{"compound": "TiPtGe (100) [F-43m] with an iron platinum (001) [P4/mmm] overlayer", "method": "r²SCAN+rVV10", "shortest film–substrate distance [Å]": 2.46, "dipole-induced potential shift at the interface [eV]": 0.778}
{"compound": "CoNi3Pt", "space_group": "P2_1/m", "method": "r2SCAN", "elastic modulus c46 [GPa]": 15.6}
{"compound": "InAlSn3N4", "space_group": "P3m1", "method": "r²SCAN+rVV10", "V/N [Å^3/atom]": 20}
{"compound": "zinc telluride (110) [F-43m] with a V2B3 (010) [Cmcm] overlayer", "method": "r²SCAN+rVV10", "shortest film–substrate distance [Å]": 2.26, "dipole-induced potential shift at the interface [eV]": -0.10}
{"compound": "HfGe2F8", "space_group": "C2/m", "system": "(201) surface, ending in Ge over 2 F and F", "method": "r²SCAN+rVV10", "out-of-plane displacement of outer germanium atoms (positive away from the slab centre) [Å]": -0.18}
{"compound": "MnHfN2", "space_group": "I4_1/amd", "method": "r2SCAN", "plasma frequency [eV]": 4.19, "rms electron group velocity at EF [×10⁵ m/s]": 6.78, "product of resistivity and mean free path [×10⁻¹⁶ Ω m²]": 19.2, "minimum plasma frequency [eV]": 2.70, "largest principal plasma frequency [eV]": 4.76, "resistivity scaling figure of merit ρλ for the best axis [×10⁻¹⁶ Ω m²]": 15.0}
{"compound": "CaIn2F8", "space_group": "C2/m", "system": "point defect Nd_Ca", "method": "r²SCAN with HSE06 band edges", "full width at half maximum of the emission band at 300 K for hole capture at charge 0 [eV]": 0.87}
{"compound": "CrTa4Te4", "space_group": "Pbam", "method": "r²SCAN+rVV10", "Cr 3d PDOS per atom integrated over occupied states": 5.1, "chromium 3d band centre (filled states only, Fermi level at zero) [eV]": -2.41, "Ta 5d PDOS per atom integrated over occupied states": 4.0, "tantalum 5d band centre (filled states only, Fermi level at zero) [eV]": -2.72, "Te 5s PDOS per atom integrated over occupied states": 1.8, "tellurium 5s band centre (filled states only, Fermi level at zero) [eV]": -11.64}
{"compound": "Sc4AuCSb", "space_group": "Cmcm", "method": "r2SCAN", "CIE L*": 72, "CIELAB a* (+ red, − green)": -4, "b* coordinate in CIELAB colour space": 1, "C*": 4}
{"compound": "K2GaP2", "space_group": "P2_1/c", "method": "r²SCAN+rVV10", "V/N [Å^3/atom]": 28, "experimental value": "volume 29.16 Å³/atom (diffraction)"}
{"compound": "FrKSe5", "space_group": "Cm", "method": "r²SCAN+SOC", "r2SCAN band gap with spin-orbit coupling [eV]": 1.17}
{"compound": "Tb5Tl3", "space_group": "I4/mcm", "method": "r2SCAN", "ε1 at 633 nm": -2.6, "imaginary part of the dielectric constant at a wavelength of 633 nm": 11}